Computed values

URb2I2Br4 in No. 12
functional: HSE06
calculated VBM–CBM gap: 2.89 eV

PbMg5SSe5 in No. 146
functional: PBEsol
calculated VBM–CBM gap: 1.47 eV

AlKSe2 in No. 122, under 6 GPa pressure
functional: HSE06
calculated VBM–CBM gap: 3.82 eV

fluorite-type plutonium(II) hydride
functional: HSE06
calculated VBM–CBM gap: 0.00 eV

Ru3Ti2Ta in No. 123
functional: LDA
calculated VBM–CBM gap: 0.00 eV

PdK2Se10 in No. 55
functional: PBE
calculated VBM–CBM gap: 0.89 eV

paraguanajuatite (dibismuth triselenide), uniaxial [11-20] strain of +2.4%
functional: sX-LDA
calculated VBM–CBM gap: 0.55 eV
expt.: unstrained Bi2Se3 (tetradymite, R-3m): band gap = 0.27 eV (298 K)

AgPtPd2 in No. 65
functional: rev-vdW-DF2
calculated VBM–CBM gap: 0.00 eV

CrFeCoGa in F-43m, (110) surface, 8.0 Å film
functional: PBEsol
remark: doubtful
calculated VBM–CBM gap: 0.00 eV

zircon-type LuVO4 in I41/amd
functional: DD-RSH-CAM
calculated VBM–CBM gap: 6.04 eV
expt.: band gap = 3.76 eV (optical absorption)

Zn2HfSnO6 in R3
functional: HSE06
calculated VBM–CBM gap: 4.18 eV

MgGaCuPt in No. 216
functional: vdW-DF2
calculated VBM–CBM gap: 0.00 eV

ordered K1.5Na0.5PO3F in No. 164
functional: HSE06
calculated VBM–CBM gap: 6.51 eV

Zn4SeS3 in P-43m
functional: G0W0 with spin-orbit coupling
calculated VBM–CBM gap: 3.30 eV

orthorhombic calcium metagermanate perovskite, (100) plane strained biaxially by -1.5%
functional: evGW0@PBEsol
calculated VBM–CBM gap: 4.67 eV

TiRuO3 in R-3
functional: PBEsol+DMFT
calculated VBM–CBM gap: 1.41 eV